According to DFT (PBE), NbVN2 (P-6m2) has a cell volume per atom of 9.8 Å³/atom.
At the hybrid DFT (HSE06) level, Li₂O (Fm3̄m, No. 225) (biaxially strained by +2% in the (001) plane, cell otherwise fixed) shows a theoretical energy band gap of 6.50 eV. Experiment gives unstrained Li2O (Fm-3m) a band gap of 8.0 eV (single crystal).
At the hybrid DFT (HSE06) level, calcite-type ScBO₃ (P = 3 GPa) shows a theoretical energy band gap of 6.44 eV.
According to DFT (r2SCAN), LaB₂N₃ (P6̄2m, No. 189) has a ΔE_f of -1.49 eV/atom.
At the DFT (PBEsol) level, yuanjiangite (SnAu) shows a bulk resistivity at room temperature of 11.0 μΩ·cm. In the lab, it shows a resistivity of 8 μΩ cm (298 K).
According to DFT (PBE), CaF2-type Al₂Pt ((110) biaxial strain, ε = +1.6%) has a DOS within ~0.2 eV of E_F of 0.401 states/eV per atom, an average Fermi velocity of 9.715 10⁵ m/s, a total energy per atom referenced to zero strain of 4.717 meV atom⁻¹ and a ⟨σ_∥⟩ (tension positive) of 2.321 GPa.
According to PET-MAD-S 1.6 (machine-learned potential), fluorite-type Ga₂Pt (Fm3̄m, No. 225) ((110) biaxial strain, ε = -2%) has a total energy per atom referenced to zero strain of 3.613 meV atom⁻¹ and a ⟨σ_∥⟩ (tension positive) of -2.003 GPa.
According to DFT (PBEsol), AlGaN₂ (P3m1, No. 156) ((112̄0) biaxial strain, ε = +2%) has a Poisson's ratio from the Hill-averaged bulk and shear moduli of 0.236, a polycrystalline longitudinal sound velocity of 8.361 km/s, a transverse acoustic velocity v_T in polycrystalline form of 4.914 km/s and a Debye temperature (elastic) of 723.6 K.
According to DFT (r2SCAN), InScS₂Cl₂ (Pmmn, No. 59) has a smallest principal value of the conduction-band effective mass tensor of 1.20 m_e, an electron DOS mass of 6.28 m_e, an interband spacing to the next-higher band at the electron band edge of 0.01 eV, a minimum CB to CB+1 separation ΔE_min around the CBM of 0.00 eV, a m_h* along the lightest direction of 0.35 m_e and a hole density-of-states effective mass of 1.68 m_e.
According to PBEsol, harmonic, AlZn₇ (Fm3̄m, No. 225) has a lowest non-acoustic phonon frequency at Γ using the PBEsol functional (negative values denote imaginary modes) of 82 cm-1, a highest Γ-point phonon frequency without LO-TO splitting (PBEsol) of 262 cm-1, a lowest cell-doubling zone-boundary phonon frequency from PBEsol (imaginary frequencies given as negative) of 56 cm-1, a PBEsol frequency of the most unstable phonon mode (negative, or 0 if no mode is unstable) of 0 cm-1, a maximum lattice vibrational frequency at the PBEsol level of 262 cm-1 and an average phonon wavenumber in GGA-PBEsol of 127 cm-1.
According to AM05, AuCuSc₂ (P4/mmm, No. 123) (remark: doubtful: the cell and its end members may not have kept one structure) has a mixing energy relative to ScAu and ScCu in the Pm3̄m structure of 6.381 meV atom⁻¹.
At the HSE06@PBE level, fluorite-type SrCl₂ (Fm3̄m, No. 225) ((001) biaxial strain, ε = +1%) shows a theoretical direct band gap of 6.784 eV. When unstrained SrCl2 (Fm-3m) is measured, the band gap is 7.5 eV.
According to r2SCAN+rVV10 with independent particles and HSE06's gap, where absorption reaches 1 per μm, NiBaO₂ (Cmcm, No. 63) has an absorption onset (α = 1 μm⁻¹) of 2.83 eV.
At the DFT (PBE) level, CuAu-ordered GaInSb₂ shows a Debye temperature (elastic) of 210.6 K.
According to DFT (r2SCAN), NbSbS₂ (P6̄m2, No. 187) (wavelength: 633, thickness: 10) has a chroma of 6, a total solar absorptance of a smooth, flat surface of 45 %, a daylight transmittance at a film thickness of 10 nm of 31 %, a width of the spectral range with hyperbolic behavior of 0.87 eV and a difference in reflectivity between polarization directions at a wavelength of 633 nm of 5 points.
At the PET-MAD-S 1.6 (machine-learned potential) level, Ta3WC2 (P3m1) shows a min. optical phonon freq. at Γ (imag. as negative) of 52.37 cm-1.
At the DFT (PBE) level, CdAcCsTe₃ (Cmcm, No. 63) (species: O2, start: crystal) shows a negative of the reaction energy for O₂ uptake of 6.50 eV per molecule and an O₂ uptake by weight in the first reaction step of 1.5 %.
At the self-consistent phonons (a learned potential corrected by r2SCAN, on DFT's structure as the potential relaxed it when warm) level, Na2MgF4 (I4/mmm) (temperature: 300) shows a static ω_min in the supercell (SCPH, r2SCAN-corrected ML potential, T = 300 K) of -64 cm-1, a static-limit frequency of the lowest-lying mode that doubles the unit cell, from SCPH at 300 K with a machine-learned potential corrected to the r2SCAN level of -64 cm-1, a lowest static optical phonon frequency at Γ (SCPH, r²SCAN-corrected potential, 300 K) of 87 cm-1, a static frequency of the lowest zone-center optical phonon, if polar, at 300 K (SCPH, r2SCAN-corrected potential) of 87 cm-1, a σ^A (300 K, SCPH, r²SCAN-corrected MLIP, incl. zero-point motion) of 0.58 and a mean atomic volume at 300 K by SCPH with an r²SCAN-corrected machine-learned force field of 12.67 Å³/atom.
At the r2SCAN+rVV10 level, Tl₂Cd₃Sb₃ (C2/m, No. 12) shows a cell volume per atom of 29.2 Å³/atom.
At the DFT (r2SCAN) level, Sn₃AgBa (I4mm, No. 107) shows a crystal density of 6.88 g/cm³, an E_hull (compound itself excluded from the hull) of -18 meV atom⁻¹, a cohesion energy of 3.38 eV/atom and a DOS at E_F of 0.24 per eV per atom.
At the DFT (PBEsol) level, a (111)-oriented surface of cuprite (Cu₂O) (film 7.3 angstroms in thickness) shows an E_vac − E_VBM of 4.89 eV. Measurements on it find a surface ionisation energy of 5.78 eV ((111) face, 90 K, 6 eV laser photoemission).
At the PBE+D3 level, In3GaSe4 (P3m1) (+1% uniaxial strain along [0001]) shows a harmonic average of the effective mass of holes over crystal directions of 0.149 m_e.
At the r2SCAN+D4 level, Zn2NCl (I-42d) shows a crystal density of 4.62 g/cm³ and an E_hull (compound itself excluded from the hull) of 12 meV atom⁻¹.
According to r2SCAN with spin-orbit coupling, SrAlSnH (P3m1) has a single-axis share of the spin texture at the conduction band minimum in r²SCAN of 86 %, a r²SCAN-calculated overall uniaxial share of spin polarisation at the conduction band edge of 48 % and a valence-band-edge valley splitting calculated with r²SCAN of 0.000 meV.
At the r2SCANh level, TlLi₃O₂ (C2, No. 5) shows a theoretical energy band gap of 2.01 eV.
At the r2SCAN+U+rVV10 level, WBr₂Cl₂ (Cmmm, No. 65) shows a theoretical minimum direct band gap of 1.44 eV.
According to DFT (PBE), LiRh2Ir (Imm2) has a shear modulus G of 91 GPa and a modulus of elasticity in tension of 236 GPa.
According to DFT (PBE), CsCu2NbSe4 (Ama2) has a theoretical energy band gap of 1.56 eV.
According to r2SCAN+rVV10, Y₂O₂Se (P3̄m1, No. 164) has a total magnetic moment per atom of 0.00 μB per atom.
At the DFT (r2SCAN) level, SnIn₃CsAs₂ (Imm2, No. 44) (spin-unpolarized) shows a cell volume per atom of 33.9 Å³/atom.
According to DFT (PBE), TiV (P4/nmm) has a total magnetic moment per atom of 0.00 μB per atom.
At the DFT (PBE) level, PbBa (Cmcm, No. 63) shows a total magnetic moment per atom of 0.00 μB per atom.